First-principles data

Ag2 As2 Ba1 Sr1 (space group P-3m1) | HSE06 | formation enthalpy -0.90 eV/atom
Al1 As4 Ga1 In2 (space group Pmm2) | r²SCAN+D4 | atomic volume 25.2 Å³ per atom
Hg2 Lu1 Na1 O4 (space group C2/m) | r2SCAN | ω_max(Γ) without LO-TO splitting 697 cm⁻¹ | position of the strongest Raman peak 697 cm⁻¹ | scattering efficiency S of the strongest band at Raman shifts above 50 cm⁻¹ 1362.6 10⁻⁹ per cm and steradian | Raman efficiency summed over all non-longitudinal modes above 50 cm⁻¹ 2035.1 10⁻⁹ per cm and steradian | Raman peak area ratio A_strongest/A_total for non-LO modes above 50 cm⁻¹ 67 %
Nowotny–Juza lithium zinc phosphide, at 12 gigapascals | PBEsol | atomic volume 13.4 Å³ per atom; vs experiment: LiZnP (F-43m) at ambient pressure: volume = 16.08 Å³/atom (diffraction)
CdZnCl4 (space group P2/c) | HSE06+D3 | atomic volume 22.5 Å³ per atom
Li1 Se2 Y1 (space group R-3m) | HSE06@PBE | calculated smallest valence-to-conduction band gap at the same k-point 3.684 eV
Ga4 S1 Se3 (space group Pm) | r²SCAN with independent particles and vdW-DF-cx's gap, where absorption reaches 1 per μm | photon energy at α = 1 × 10⁴ cm⁻¹ 1.65 eV
Al3 P2 Sb1 (space group P3m1) | LDA | formation enthalpy -0.38 eV/atom